DFT results

| crystal | space group | case | theory | remark | result | observed |
|---|---|---|---|---|---|---|
| intermetallic ScPd2Al3 | P6/mmm, No. 191 | - | r2SCAN | - | lowest optical-branch frequency at the BZ center (negative for an imaginary mode) 45.56 1/cm | - |
| osmium disilicide (OsSi2) | Cmce, No. 64 | - | r²SCAN+rVV10 | - | G-modulus 137 GPa; modulus of elasticity in tension 341 GPa | - |
| Cs2K2OCl2 | I4/mmm, No. 139 | - | SevenNet-l3i5 (machine-learned potential) | - | cell volume per atom 34.6 Å^3/atom | - |
| a-SnInOx (Sn:In = 77:23) | - | - | r2SCAN | a learned potential made the glass | static relative permittivity 14.652 | - |
| γ-Si3N4 | Fd-3m | Si on N's site | HSE06 | - | (0/-1) CTL below the CBM 1.27 eV | - |
| zirconium titanium lead phosphide Zr2Ti2PbP | I4mm, No. 107 | - | MACE-MPA-0 (machine-learned potential) | - | lowest optical-branch frequency at the BZ center (negative for an imaginary mode) 89.71 1/cm | - |
| intermetallic MgIr6Ga5 | Cmmm, No. 65 | - | r2SCAN | - | cell volume per atom 13.9 Å^3/atom | - |
| Tm5Pt3 | P63/mcm | - | r2SCAN | - | ΔH_f -1.16 eV atom⁻¹ | - |
| HfPdAgGa | F-43m | - | HSE06 | - | calculated energy band gap 0.00 eV | - |
| beta-zirconium nitride bromide | - | - | r²SCAN+D4 | - | density 5.41 g/cm³; energy above the convex hull of competing phases -181 meV per atom | - |
| indium(I) tetrafluoroborate (InBF4) | Pmn21, No. 31 | holes | r²SCAN + SOC | - | highest power factor normalised by the relaxation time at 300 K 26 ×10¹⁰ W/(m K² s); highest power factor normalised by the relaxation time at 600 K 40 ×10¹⁰ W/(m K² s); highest power factor normalised by the relaxation time at 900 K 43 ×10¹⁰ W/(m K² s) | - |
| sodium hexahydroxogermanate(IV) (Na2Ge(OH)6) | R-3, No. 148 | - | r²SCAN+rVV10 | - | calculated single-layer band gap 4.98 eV; calculated smallest direct gap of the isolated layer 4.99 eV | - |
| ThP2S6 | P42/m, No. 84 | - | r2SCAN | - | calculated energy band gap 2.93 eV | - |
| LiMnF4·H2O | Pnma, No. 62 | - | r²SCAN+U | - | 2p orbital population per F atom (occupied states) 5.7; band center ε_2p − E_VBM of occupied F states -3.80 eV | - |
| TiNH | F-43m, No. 216 | on the lattice of ZrNH | SCAN+rVV10 | - | calculated lowest direct bandgap 0.772 eV | - |
| silver magnesium indium telluride AgMg2InTe4 | I-42m, No. 121 | Fe_Mg center | r²SCAN+rVV10 with HSE06 band edges | - | ZPL (e⁻ capture at q = +1) 1.51 eV; d_FC (electron capture, initial charge state +1) 0.13 eV; emission maximum assuming radiative electron capture by a center of charge +1 1.38 eV; emission bandwidth at 300 K for electron capture by a center of charge +1 0.19 eV | - |
| MgP2 | Cmce | electrons | HSE06 + SOC | - | highest power factor normalised by the relaxation time at 300 K 6.7 ×10¹⁰ W/(m K² s); highest power factor normalised by the relaxation time at 600 K 25 ×10¹⁰ W/(m K² s); highest power factor normalised by the relaxation time at 900 K 52 ×10¹⁰ W/(m K² s) | - |
| 1T-TaS2/1L MoSSe (S side down) junction | - | - | r²SCAN+rVV10 | - | unrelaxed work of adhesion 0.311 J/m^2; out-of-plane spacing between the 2D layer and the electrode 3.228 Å; WF of the contact 5.187 eV | - |
| TaW3S4Se4 | Imm2, No. 44 | Ta_i[0] center, 24-atom cell, from the pure elements | PET-OMat-S (machine-learned potential) | doubtful: it includes the strain energy of another functional's geometry | ΔE_f 1.25 eV | - |
| intermetallic Sr2Au4In3Ga | P-4m2, No. 115 | - | r2SCAN | - | ΔH_f -0.60 eV atom⁻¹ | - |
| L12 ScGa3 | Pm-3m | (100) surface, ending in ScGa over 2 Ga and, on the other side, ending in 2 Ga over ScGa | r2SCAN | - | mean surface excess energy per unit area 1.07 J/m^2; mean tensile surface stress τ (in-plane average) 2.3 N/m | - |
| barium nickel molybdenum oxide BaNiMo2O8 | R-3, No. 148 | - | r²SCAN+U | - | zz component of the Ba electric-field-gradient tensor in its principal axis system 0.37 ×10²¹ V/m²; Ba-site field-gradient asymmetry parameter 0.00; Ba NQCC (absolute value) 2.12 MHz; highest Ba NQR frequency 1.06 MHz; zz component of the Ni electric-field-gradient tensor in its principal axis system 0.26 ×10²¹ V/m²; Ni-site field-gradient asymmetry parameter 0.00 | - |
| (001)-oriented rock-salt uranium monoantimonide surface | - | 15.2 Å film | PBEsol | - | WF 3.86 eV | - |
| Ra2AtBrF2 | P4mm, No. 99 | - | HSE06 | - | calculated smallest direct band-gap energy E_g,dir 4.78 eV; calculated E_g (with SOC) 3.87 eV; calculated E_g^dir (with SOC) 3.87 eV | - |
| Co3InSn5 | P6/mmm | 119Sn Mössbauer spectrum | r2SCAN | - | mean isomer shift δ with respect to CaSnO3 or SnO2 2.14 mm/s | - |
| zinc diphosphide (ZnP2) | Pna21, No. 33 | - | HSEsol+SOC | - | cell volume per atom 19.4 Å^3/atom | ZnP2 (P43212): volume = 19.82 Å³/atom (diffraction) |
| SrNb3Cl3F6 | C2/m | neutral Nb vacancy | r2SCAN | - | total magnetic moment difference (cell with one vacancy minus perfect cell) 0.11 Bohr magnetons | - |
| HgCd2SeS2 | Cmc21, No. 36 | vanadium-for-cadmium substitution | r²SCAN+rVV10 with HSE06 band edges | further charges may be stable | number of singly occupied orbitals in the +3 charge state 0.00; number of singly occupied orbitals in the +2 charge state 1; number of singly occupied orbitals in the +1 charge state 2 | - |
| C10H13ClO2 | P21, No. 4 | - | r²SCAN+rVV10 | - | mean Bader charge on carbon atoms 0.20 e; mean Bader charge on hydrogen atoms 0.04 e; mean Bader charge on oxygen atoms -1.16 e; mean Bader charge on chlorine atoms -0.25 e | - |
| Te in place of Si at the interface of NiSi(001) on Si(001) | - | 1.12×10¹⁴ per cm² | r2SCAN | a nearly equal site gives another shift; the contact is strongly strained; an idealized interface; this method failed its lab check | energy on the substitutional site in the interior of Si relative to the main interface site 2.27 eV; E(Si site, 7th Si atomic layer) − E(main interface site) 2.04 eV; ΔE (substituting for Si in Si atomic layer 3, relative to the main interface site) 0.65 eV; solute energy relative to the main interface site (Si site, second atomic layer on the Si side) 0.04 eV; energy on the substitutional site in the first atomic layer of Si relative to the main interface site 0.00 eV; site energy when replacing silicon in the second atomic layer of NiSi, with the main interface site taken as zero 0.19 eV | - |
| B1 strontium sulphide | - | at 600 K | r²SCAN+rVV10 | - | percentage ratio of third-order to harmonic forces under classical thermal sampling 23; percentage contribution of four-phonon processes to the scattering of heat-carrying phonons 18; percentage contribution of tunneling to thermal conductivity 1 | - |
| face-centered cubic Ag (110)/orthorhombic CaZrO3 (010) interface, coincidence cell 4 | - | - | r²SCAN+rVV10 | - | minimum atom–atom distance between film and substrate 2.27 Å; interface dipole Δ 0.810 eV | - |